Simulation summary

revPBE+D3(BJ) gives rubidium hydride [Fm-3m] (on the lattice of CsH) a calculated energy band gap of 3.17 eV. Experiment gives unstrained RbH (Fm-3m) a band gap of 4.91 eV (powder, optical transmission).